Values from experiment

FeCr2S4 (cubic spinel, Fd-3m, Z = 8, 300 K, powder XRD) | experimental | cell volume 997.6 Å³
Ti3Al (P63/mmc, 8 atoms per cell) | experimental | cell volume 134.4 Å³